Computed values

Task: estimate the HSE12 result for Ge<sub>2</sub>SrZn<sub>2</sub> (P-3m1) (with the lattice vectors of SrSn<sub>2</sub>Ge<sub>2</sub>).
Answer: calculated band gap E<sub>g</sub> 0.00 eV
In the lab, unstrained Ge2SrZn2 (I4/mmm) shows a band gap of 0 eV (metallic, no gap).

Q: What does rMS-RPBEl give for AsFe<sub>5</sub> (Cmmm)?
A: The calculated band gap E<sub>g</sub> is 0.00 eV.